Computed values

rocksalt yttrium(III) nitride (YN) [Fm$\bar{3}$m, No. 225] was studied in PET-OMAD-S (machine-learned potential), where its directionally averaged linear coefficient of thermal expansion (CTE) at room temperature equals 9.206 ppm/°C, its thermodynamic Grüneisen parameter γ$_{th}$ at room temperature equals 1.824, its C$_p$(300 K) equals 42.20 J/(mol K) and its standard entropy at 298.15 K equals 43.00 J/(mol K). In experiments on it, the heat capacity is 39.3 J/(mol K) (298 K) and the standard entropy is 37.67 J/(mol K) (298 K). Within PBEsol, ordered RbI$_{0.5}$Br$_{0.5}$ [P4/mmm, No. 123] is found to have a directionally averaged linear coefficient of thermal expansion (CTE) at room temperature of 43.54 ppm/°C, a thermodynamic Grüneisen parameter γ$_{th}$ at room temperature of 1.727, a C$_p$(300 K) of 52.84 J/(mol K) and a standard entropy at 298.15 K of 115.38 J/(mol K). antiperovskite Sc$_3$SnC was studied in PBEsol, where its directionally averaged linear coefficient of thermal expansion (CTE) at room temperature equals 8.193 ppm/°C, its thermodynamic Grüneisen parameter γ$_{th}$ at room temperature equals 1.337, its C$_p$(300 K) equals 110.25 J/(mol K) and its standard entropy at 298.15 K equals 128.45 J/(mol K). rock-salt HfC [Fm-3m] (at 4 GPa) was studied in PBEsol, where its directionally averaged linear coefficient of thermal expansion (CTE) at room temperature equals 4.847 ppm/°C, its thermodynamic Grüneisen parameter γ$_{th}$ at room temperature equals 1.534, its C$_p$(300 K) equals 37.50 J/(mol K) and its standard entropy at 298.15 K equals 38.28 J/(mol K). In experiments on HfC (B1, Fm-3m) at ambient pressure, the heat capacity is 37.4 J/(mol K). In experiments on HfC (Fm-3m) at ambient pressure, the standard entropy is 40.1 J/(mol K) (298 K). In experiments on HfC (fcc, Fm-3m) at ambient pressure, the linear thermal expansion coefficient is 6.59 10⁻⁶/K. Within PET-OMAD-S (machine-learned potential), zincblende indium monoantimonide (InSb) is found to have a directionally averaged linear coefficient of thermal expansion (CTE) at room temperature of 0.057 ppm/°C, a thermodynamic Grüneisen parameter γ$_{th}$ at room temperature of 0.007, a C$_p$(300 K) of 48.34 J/(mol K) and a standard entropy at 298.15 K of 87.60 J/(mol K). When it is measured, the linear thermal expansion coefficient is 5 10⁻⁶/K (cubic, single crystal, 300 K), the Grüneisen parameter is 0.5 (298 K), the heat capacity is 49.5 J/(mol K) (298.15 K) and the standard entropy is 20.95 cal/(mol K) (298 K). Within PBEsol, Zr$_4$C$_3$N [Pm$\bar{3}$m, No. 221] is found to have a directionally averaged linear coefficient of thermal expansion (CTE) at room temperature of 5.774 ppm/°C, a thermodynamic Grüneisen parameter γ$_{th}$ at room temperature of 1.678, a C$_p$(300 K) of 154.08 J/(mol K) and a standard entropy at 298.15 K of 135.92 J/(mol K). Within PBEsol, B3 aluminium antimonide (AlSb) is found to have a directionally averaged linear coefficient of thermal expansion (CTE) at room temperature of 3.942 ppm/°C, a thermodynamic Grüneisen parameter γ$_{th}$ at room temperature of 0.495, a C$_p$(300 K) of 45.64 J/(mol K) and a standard entropy at 298.15 K of 66.54 J/(mol K). In experiments on it, the linear thermal expansion coefficient is 4.2 10⁻⁶/K (300 K), the Grüneisen parameter is 0.6 (high-temperature value, thermal expansion), the heat capacity is 46.4 J/(mol K) (zincblende, 298.15 K) and the standard entropy is 63 J/(mol K) (zincblende, 298 K). Within PBEsol, face-centered cubic gold (Au) is found to have a directionally averaged linear coefficient of thermal expansion (CTE) at room temperature of 14.50 ppm/°C, a thermodynamic Grüneisen parameter γ$_{th}$ at room temperature of 3.180, a C$_p$(300 K) of 25.71 J/(mol K) and a standard entropy at 298.15 K of 47.88 J/(mol K). As measured, it has a linear thermal expansion coefficient of 14.4 10⁻⁶/K (273 to 373 K), a Grüneisen parameter of 3.03 (fcc), a heat capacity of 6.15 cal/(mol K) (293 K, Cp) and a standard entropy of 47.4 J/(mol K) (fcc, 298 K). B1 sodium bromide (NaBr) was studied in PET-OMAD-S (machine-learned potential), where its directionally averaged linear coefficient of thermal expansion (CTE) at room temperature equals 40.69 ppm/°C, its thermodynamic Grüneisen parameter γ$_{th}$ at room temperature equals 1.658, its C$_p$(300 K) equals 51.56 J/(mol K) and its standard entropy at 298.15 K equals 86.70 J/(mol K). Experiment gives NaBr (Fm-3m) a linear thermal expansion coefficient of 41.8 10⁻⁶/K (cubic, single crystal), a Grüneisen parameter of 1.733 (rock salt, 295 K), a heat capacity of 52.3 J/(mol K) (B1, 298 K) and a standard entropy of 20.1 cal/(mol K) (298 K, heat capacity integration). rock-salt PbTe [Fm-3m] was studied in PBEsol, where its directionally averaged linear coefficient of thermal expansion (CTE) at room temperature equals 18.65 ppm/°C, its thermodynamic Grüneisen parameter γ$_{th}$ at room temperature equals 2.078, its C$_p$(300 K) equals 51.10 J/(mol K) and its standard entropy at 298.15 K equals 109.08 J/(mol K). When it is measured, the linear thermal expansion coefficient is 19.8 10⁻⁶/K (300 K), the Grüneisen parameter is 2.03 (rocksalt, temperature-independent value, diffraction), the heat capacity is 50.6 J/(mol K) (cubic, 298 K) and the standard entropy is 26.26 cal/(mol K) (altaite, 298.15 K). Within PBEsol, ordered Na$_{0.25}$Li$_{1.75}$Se [P$\bar{4}$3m, No. 215] is found to have a directionally averaged linear coefficient of thermal expansion (CTE) at room temperature of 24.37 ppm/°C, a thermodynamic Grüneisen parameter γ$_{th}$ at room temperature of 1.249, a C$_p$(300 K) of 68.37 J/(mol K) and a standard entropy at 298.15 K of 81.09 J/(mol K). Within PBEsol, face-centered cubic platinum (Pt) (P = 2.5 GPa) is found to have a directionally averaged linear coefficient of thermal expansion (CTE) at room temperature of 7.844 ppm/°C, a thermodynamic Grüneisen parameter γ$_{th}$ at room temperature of 2.535, a C$_p$(300 K) of 25.70 J/(mol K) and a standard entropy at 298.15 K of 40.34 J/(mol K). Measurements on Pt (Fm-3m) at ambient pressure find a linear thermal expansion coefficient of 9 10⁻⁶/K (at STP), a Grüneisen parameter of 2.54 (derived from expansion, compressibility and heat capacity) and a standard entropy of 41.6 J/(mol K) (298.15 K, evaluated compilation). Measurements on Pt (fcc, Fm-3m) at ambient pressure find a heat capacity of 25.8 J/(mol K) (273 K). Within PET-OMAD-S (machine-learned potential), HfScCo4Si4 [Cmmm] is found to have a directionally averaged linear coefficient of thermal expansion (CTE) at room temperature of 8.075 ppm/°C, a thermodynamic Grüneisen parameter γ$_{th}$ at room temperature of 1.589, a C$_p$(300 K) of 214.2 J/(mol K) and a standard entropy at 298.15 K of 227.8 J/(mol K). Within PET-OMAD-S (machine-learned potential), trimagnesium diarsenide (Mg3As2) [C2/m, No. 12] is found to have a directionally averaged linear coefficient of thermal expansion (CTE) at room temperature of 17.65 ppm/°C, a thermodynamic Grüneisen parameter γ$_{th}$ at room temperature of 1.549, a C$_p$(300 K) of 118.75 J/(mol K) and a standard entropy at 298.15 K of 160.60 J/(mol K). rubidium hyperoxide (RbO2) [I4/mmm, No. 139] was studied in PET-OMAD-S (machine-learned potential) (remark: doubtful), where its directionally averaged linear coefficient of thermal expansion (CTE) at room temperature equals 49.38 ppm/°C, its linear thermal expansion coefficient perpendicular to the c axis at room temperature equals 61.44 ppm/°C, its linear thermal expansion coefficient parallel to the c axis at room temperature equals 25.27 ppm/°C, its thermodynamic Grüneisen parameter γ$_{th}$ at room temperature equals 2.114, its C$_p$(300 K) equals 71.85 J/(mol K) and its standard entropy at 298.15 K equals 109.65 J/(mol K). Ga$_4$As$_3$N [P$\bar{4}$3m, No. 215] was studied in PET-OMAD-S (machine-learned potential), where its directionally averaged linear coefficient of thermal expansion (CTE) at room temperature equals 5.211 ppm/°C, its thermodynamic Grüneisen parameter γ$_{th}$ at room temperature equals 0.665, its C$_p$(300 K) equals 180.48 J/(mol K) and its standard entropy at 298.15 K equals 240.40 J/(mol K). CaPb3Te4 [Pm-3m] was studied in PET-OMAD-S (machine-learned potential), where its directionally averaged linear coefficient of thermal expansion (CTE) at room temperature equals 21.08 ppm/°C, its thermodynamic Grüneisen parameter γ$_{th}$ at room temperature equals 2.098, its C$_p$(300 K) equals 204.56 J/(mol K) and its standard entropy at 298.15 K equals 416.72 J/(mol K). Within PBEsol, AgPd3 [Pm-3m] is found to have a directionally averaged linear coefficient of thermal expansion (CTE) at room temperature of 11.27 ppm/°C, a thermodynamic Grüneisen parameter γ$_{th}$ at room temperature of 2.241, a C$_p$(300 K) of 100.40 J/(mol K) and a standard entropy at 298.15 K of 144.24 J/(mol K). Within PBEsol, body-centered cubic elemental lithium (Li) (P = 1 GPa) is found to have a directionally averaged linear coefficient of thermal expansion (CTE) at room temperature of 32.18 ppm/°C, a thermodynamic Grüneisen parameter γ$_{th}$ at room temperature of 0.815, a C$_p$(300 K) of 23.14 J/(mol K) and a standard entropy at 298.15 K of 26.50 J/(mol K). When Li (Im-3m) at ambient pressure is measured, the linear thermal expansion coefficient is 47 10⁻⁶/K (polycrystal, 273 to 373 K), the heat capacity is 24.77 J/(mol K) (298.15 K) and the standard entropy is 29.09 J/(mol K) (298 K). When Li (bcc, Im-3m) at ambient pressure is measured, the Grüneisen parameter is 0.9. Within PET-OMAD-S (machine-learned potential), B1 rubidium chloride (RbCl) is found to have a directionally averaged linear coefficient of thermal expansion (CTE) at room temperature of 37.78 ppm/°C, a thermodynamic Grüneisen parameter γ$_{th}$ at room temperature of 1.581, a C$_p$(300 K) of 51.66 J/(mol K) and a standard entropy at 298.15 K of 95.94 J/(mol K). Experiment gives it a linear thermal expansion coefficient of 35.5 10⁻⁶/K (rocksalt, 293 K), a Grüneisen parameter of 1.53 (298.15 K, thermodynamic), a heat capacity of 52.38 J/(mol K) (298 K) and a standard entropy of 95.9 J/(mol K) (298 K). α-elemental chromium (Cr) was studied in PET-OMAD-S (machine-learned potential), where its directionally averaged linear coefficient of thermal expansion (CTE) at room temperature equals 8.594 ppm/°C, its thermodynamic Grüneisen parameter γ$_{th}$ at room temperature equals 1.921, its C$_p$(300 K) equals 22.48 J/(mol K) and its standard entropy at 298.15 K equals 22.96 J/(mol K). Experiment gives it a linear thermal expansion coefficient of 6.2 10⁻⁶/K (273 to 373 K), a Grüneisen parameter of 1.5 (bcc), a heat capacity of 23.9 J/(mol K) (bcc, 298 K) and a standard entropy of 23.77 J/(mol K). rock-salt RbBr [Fm-3m] was studied in PET-OMAD-S (machine-learned potential), where its directionally averaged linear coefficient of thermal expansion (CTE) at room temperature equals 43.18 ppm/°C, its thermodynamic Grüneisen parameter γ$_{th}$ at room temperature equals 1.657, its C$_p$(300 K) equals 52.60 J/(mol K) and its standard entropy at 298.15 K equals 108.78 J/(mol K). In the lab, it shows a linear thermal expansion coefficient of 38 10⁻⁶/K (NaCl type), a Grüneisen parameter of 1.43 (NaCl structure, 298 K, thermodynamic), a heat capacity of 52.84 J/(mol K) (298 K) and a standard entropy of 110 J/(mol K) (298.15 K, evaluated compilation). Within PBEsol, CsCl-type ScRu is found to have a directionally averaged linear coefficient of thermal expansion (CTE) at room temperature of 8.968 ppm/°C, a thermodynamic Grüneisen parameter γ$_{th}$ at room temperature of 1.689, a C$_p$(300 K) of 48.56 J/(mol K) and a standard entropy at 298.15 K of 63.60 J/(mol K). Within PBEsol, Mg$_4$Rh$_3$Au [Im$\bar{3}$m, No. 229] is found to have a directionally averaged linear coefficient of thermal expansion (CTE) at room temperature of 12.56 ppm/°C, a thermodynamic Grüneisen parameter γ$_{th}$ at room temperature of 1.819, a C$_p$(300 K) of 188.16 J/(mol K) and a standard entropy at 298.15 K of 243.44 J/(mol K). Within PET-OMAD-S (machine-learned potential), ordered Zr$_{0.75}$Ti$_{0.25}$C [Pm$\bar{3}$m, No. 221] is found to have a directionally averaged linear coefficient of thermal expansion (CTE) at room temperature of 8.251 ppm/°C, a thermodynamic Grüneisen parameter γ$_{th}$ at room temperature of 2.062, a C$_p$(300 K) of 38.36 J/(mol K) and a standard entropy at 298.15 K of 33.80 J/(mol K). Within PET-OMAD-S (machine-learned potential), cubic boron monophosphide (BP) (P = 10 GPa) is found to have a directionally averaged linear coefficient of thermal expansion (CTE) at room temperature of 2.239 ppm/°C, a thermodynamic Grüneisen parameter γ$_{th}$ at room temperature of 0.608, a C$_p$(300 K) of 28.80 J/(mol K) and a standard entropy at 298.15 K of 20.52 J/(mol K). In the lab, BP (F-43m) at ambient pressure shows a standard entropy of 27 J/(mol K). In the lab, BP (cubic, F-43m) at ambient pressure shows a heat capacity of 29.6 J/(mol K). In the lab, BP (zinc blende, F-43m) at ambient pressure shows a linear thermal expansion coefficient of 3.2 10⁻⁶/K (300 K, single-crystal XRD plus neutron powder diffraction). Within PET-OMAD-S (machine-learned potential), Ni$_3$RhAl$_4$ [Im$\bar{3}$m, No. 229] is found to have a directionally averaged linear coefficient of thermal expansion (CTE) at room temperature of 12.77 ppm/°C, a thermodynamic Grüneisen parameter γ$_{th}$ at room temperature of 2.079, a C$_p$(300 K) of 183.60 J/(mol K) and a standard entropy at 298.15 K of 213.36 J/(mol K). Within PBEsol, ordered Si$_{0.5}$Ge$_{0.5}$O$_2$ [I4$_1$md, No. 109] is found to have a directionally averaged linear coefficient of thermal expansion (CTE) at room temperature of 5.065 ppm/°C, a thermodynamic Grüneisen parameter γ$_{th}$ at room temperature of 1.257, a C$_p$(300 K) of 47.67 J/(mol K) and a standard entropy at 298.15 K of 33.48 J/(mol K). Within PET-OMAD-S (machine-learned potential), Zn$_4$SeO$_3$ [P$\bar{4}$3m, No. 215] is found to have a directionally averaged linear coefficient of thermal expansion (CTE) at room temperature of 4.494 ppm/°C, a thermodynamic Grüneisen parameter γ$_{th}$ at room temperature of 0.599, a C$_p$(300 K) of 172.80 J/(mol K) and a standard entropy at 298.15 K of 216.40 J/(mol K). Within PBEsol, NaCl-type scandium monoselenide (ScSe) is found to have a directionally averaged linear coefficient of thermal expansion (CTE) at room temperature of 14.15 ppm/°C, a thermodynamic Grüneisen parameter γ$_{th}$ at room temperature of 1.921, a C$_p$(300 K) of 49.18 J/(mol K) and a standard entropy at 298.15 K of 69.62 J/(mol K). Within PET-OMAD-S (machine-learned potential), SrPbW$_2$O$_8$ [I$\bar{4}$, No. 82] is found to have a directionally averaged linear coefficient of thermal expansion (CTE) at room temperature of 12.89 ppm/°C, a thermodynamic Grüneisen parameter γ$_{th}$ at room temperature of 1.210, a C$_p$(300 K) of 237.8 J/(mol K) and a standard entropy at 298.15 K of 312.6 J/(mol K). Within PET-OMAD-S (machine-learned potential), Sr5CaN2Bi2 [I4/mmm] is found to have a directionally averaged linear coefficient of thermal expansion (CTE) at room temperature of 11.57 ppm/°C, a thermodynamic Grüneisen parameter γ$_{th}$ at room temperature of 1.139, a C$_p$(300 K) of 238.1 J/(mol K) and a standard entropy at 298.15 K of 396.0 J/(mol K).